r²SCAN predicts that MoAlB MAB phase has a mean atomic volume of 12 Å³/atom. When it is measured, the volume is 11.61 Å³/atom (diffraction).